When MgRh3Ga2 [P4/mmm] is calculated with r2SCAN, the energy above the ground-state hull is 37 meV/atom, the cohesive energy (E_coh) is 4.69 eV per atom, the DOS(EF) is 0.21 per eV per atom, the Sommerfeld constant without mass enhancement is 2.94 mJ/(mol K²) and the theoretical density is 9.43 g/cc.
We ran PBEsol+DMFT on L12 trinickel aluminide (Ni3Al) (+2% axial strain along [001] at fixed cross-section) and found that its coefficient of the T-linear term in the electronic heat capacity is 22.292 mJ/(mol K²). In experiments on unstrained Ni3Al (Cu3Au type, Pm-3m), the Sommerfeld coefficient is 10.74 ×10⁻⁴ k_B/K per atom (zero field, fit with T^2 ln T spin-fluctuation term, heat capacity).
When La2IrAuGa [P21/m] is calculated with r2SCAN, the energy above the ground-state hull is 73 meV/atom, the cohesive energy (E_coh) is 5.06 eV per atom, the DOS(EF) is 0.80 per eV per atom, the Sommerfeld constant without mass enhancement is 9.40 mJ/(mol K²), the theoretical density is 10.09 g/cc and the SOC-corrected formation energy is -0.814 eV per atom.
We ran PBEsol+DMFT at 600 K with a fixed double counting on Ti4MoCo [Amm2] (double counting: fixed, bands: pbesol, kelvin: 600) and found that its magnetic-ion character at the poorer band edge in DMFT, set to 0 if gapless or if a wide band determines the gap is 0.00 % and its electronic heat capacity coefficient by DMFT is 16.74 mJ/(mol K²).
We ran r2SCAN on CaBi2UO8 [Cmmm] and found that its energy above the ground-state hull is 99 meV/atom, its cohesive energy (E_coh) is 5.09 eV per atom, its DOS(EF) is 0.15 per eV per atom, its Sommerfeld constant without mass enhancement is 4.3 mJ/(mol K²), its theoretical density is 7.51 g/cc and its SOC-corrected formation energy is -2.129 eV per atom.
We ran r2SCAN on Y3Co4Si4 [I-43m] and found that its cohesive energy (E_coh) is 5.22 eV per atom, its DOS(EF) is 0.39 per eV per atom, its Sommerfeld constant without mass enhancement is 10.0 mJ/(mol K²) and its theoretical density is 5.74 g/cc.
We ran r2SCAN+rVV10 on delta-CsPbI3 [Pnma] and found that its heat capacity Cv at 50 K is 96.0 J/(mol K), its heat capacity Cv at 100 K is 116.0 J/(mol K), its heat capacity Cv at 200 K is 122.5 J/(mol K), its heat capacity Cv at 298 K is 123.5 J/(mol K), its heat capacity Cv at 600 K is 124.5 J/(mol K) and its heat capacity Cv at 1000 K is 124.5 J/(mol K). Experiment gives it a heat capacity of 128.6 J/(mol K) (delta (room-temperature polymorph), powder, 298.15 K, thermal relaxation calorimetry).
We ran r2SCAN on PdSn3 [Cmcm] and found that its energy above the ground-state hull is 156 meV/atom, its cohesive energy (E_coh) is 3.57 eV per atom, its DOS(EF) is 0.43 per eV per atom, its Sommerfeld constant without mass enhancement is 4.08 mJ/(mol K²), its theoretical density is 8.23 g/cc and its SOC-corrected formation energy is -0.090 eV per atom.
We ran r2SCAN on HfTiAl2 [P4/mmm] and found that its energy above the ground-state hull is 69 meV/atom, its cohesive energy (E_coh) is 4.96 eV per atom, its DOS(EF) is 0.75 per eV per atom, its Sommerfeld constant without mass enhancement is 7.04 mJ/(mol K²), its theoretical density is 6.70 g/cc and its SOC-corrected formation energy is -0.399 eV per atom.
When lutetium polonide (LuPo) [Fm-3m] is calculated with r2SCAN+rVV10, the energy above the ground-state hull is 173 meV/atom, the cohesive energy (E_coh) is 4.34 eV per atom, the DOS(EF) is 0.67 per eV per atom, the Sommerfeld constant without mass enhancement is 3.14 mJ/(mol K²), the theoretical density is 10.85 g/cc and the SOC-corrected formation energy is -0.705 eV per atom.
When Pb2La2O7 [Fd-3m] is calculated with a learned potential, harmonic, at constant volume, on a structure that the potential relaxed and DFT didn't, the constant-volume heat capacity CV at 298 K (MLIP, harmonic approximation) is 226 J/(mol K).
When Sr2ScPd3As4 [P-4m2] is calculated with r2SCAN, the energy above the ground-state hull is 76 meV/atom, the cohesive energy (E_coh) is 4.14 eV per atom, the DOS(EF) is 0.38 per eV per atom, the Sommerfeld constant without mass enhancement is 9.1 mJ/(mol K²) and the theoretical density is 6.67 g/cc.
We ran r2SCAN on Mn4CoZnN2 [P-6m2] and found that its energy above the ground-state hull is 115 meV/atom, its cohesive energy (E_coh) is 3.89 eV per atom, its DOS(EF) is 0.31 per eV per atom, its Sommerfeld constant without mass enhancement is 5.92 mJ/(mol K²) and its theoretical density is 6.84 g/cc.
We ran r2SCAN+rVV10 on SrZrBi [P4/nmm] and found that its energy above the ground-state hull is 86 meV/atom, its cohesive energy (E_coh) is 4.18 eV per atom, its DOS(EF) is 0.33 per eV per atom, its Sommerfeld constant without mass enhancement is 2.34 mJ/(mol K²), its theoretical density is 7.09 g/cc and its SOC-corrected formation energy is -0.662 eV per atom.
We ran r2SCAN on V5Ni [Cmmm] and found that its energy above the ground-state hull is 47 meV/atom, its cohesive energy (E_coh) is 4.74 eV per atom, its DOS(EF) is 1.05 per eV per atom, its Sommerfeld constant without mass enhancement is 14.82 mJ/(mol K²) and its theoretical density is 6.81 g/cc.
We ran PBEsol+DMFT on MnGa2Al6 [P-62m] and found that its coefficient of the T-linear term in the electronic heat capacity is 6.678 mJ/(mol K²).